Computed values

We ran HSE06 on I-42d MgSiAs2(110) on I-42d AgAlSe2(110), fit 2 (remark: this method missed its lab check) and found that its valence band offset of MgSiAs2 with respect to AgAlSe2 is 0.65 eV and its conduction band offset of MgSiAs2 with respect to AgAlSe2 is 0.09 eV.

We ran r²SCAN on orthorhombic HfTiMo14 (space group Cmmm) and found that its CIE 1976 lightness is 82, its CIELAB red-green coordinate a* is 1, its b* is 2 and its C* (CIELAB color) is 2.

When monoclinic Ag2CdSiTe3Se (space group Cm) is calculated with r2SCAN with spin–orbit coupling (remark: The undoped crystal's own electrons and holes change the coefficient by 10 μV/K or more up to 10¹⁸ per cm³ at 600 K and up to 10¹⁹ at 900 K, and the second set's often at heavier doping and lower temperature too. Those values hang on the gap, and on giving electrons and holes the same relaxation time. r2SCAN usually makes a gap too narrow. HSE06 gives these bands a gap of 1.01 eV), the electrical conductivity divided by relaxation time (undoped, third-best conducting axis, 300 K) is 7.3e-06 ×10¹⁸ per Ω m s, the electrical conductivity divided by relaxation time (undoped, third-best conducting axis, 600 K) is 0.0083 ×10¹⁸ per Ω m s and the electrical conductivity divided by relaxation time (undoped, third-best conducting axis, 900 K) is 0.11 ×10¹⁸ per Ω m s.

We ran r²SCAN on the 193Ir Mössbauer spectrum of NaSrIrH6 (space group F-43m) and found that its isomeric shift of iridium referred to Ir metal is 0.42 mm/s and its Ir Mössbauer ΔE_Q is 0.00 mm/s.

When zircon GdVO4 is calculated with Boltzmann equation in r2SCAN (remark: without scattering by spins), the ratio of maximum to minimum directional lattice thermal conductivity at 300 K from the Boltzmann transport equation with the r2SCAN functional is 1.24, the lowest principal lattice thermal conductivity at 300 K from the phonon Boltzmann equation with r2SCAN force constants is 7.51 W/(m K) and the lattice thermal conductivity (κ_xx + κ_yy + κ_zz)/3 at 300 K in r2SCAN is 8.1 W/(m K). Measurements on it find a thermal conductivity of 8.5 W/(m K) (in the basal plane, 295 K, quasi-one-dimensional flash method).

We ran r²SCAN on the (201) surface of YSc2S4 (space group Cmmm) and found that its surface formation energy is 0.53 J/m^2.

When monoclinic Ba2Ca2Au4AsP3 (space group Cm) is calculated with PBEsol, the enthalpy of formation is -0.93 eV/atom.

When tetragonal RhPaTiO6 (space group P42nm) is calculated with r²SCAN, the enthalpy of formation is -2.80 eV/atom.

When a hydrogen interstitial (H_i) in orthorhombic CsSCN (space group Pnma) (defect formation energy minimized over growth conditions) is calculated with r2SCAN+rVV10 with HSE06 band edges, the defect formation energy with E_F halfway between the VBM and CBM is 2.20 eV.

We ran r²SCAN on orthorhombic Sr4SeTe3 (space group Cmmm) and found that its direction-averaged hole mass m_h (harmonic mean) is 0.410 m₀.

When orthorhombic BaSr2H6 (space group Immm) is calculated with r²SCAN, the first-neighbor distance r(Sr–H) is 2.55 Å and the first-neighbor distance r(Ba–H) is 2.67 Å.

When tetragonal Rb2KReO4 (space group I-4) is calculated with HSE06, the calculated band gap is 3.24 eV.